First-principles data

We ran revPBE0 on MgTe (space group F-43m) (-4.5% uniaxial strain along [111], other dimensions held) and found that its calculated smallest direct gap is 4.022 eV and its median energy of the optical transitions is 6.636 eV. Measurements on unstrained MgTe (F-43m) find a band gap of 3.5 eV (quoted in the Experimental column of Table 1).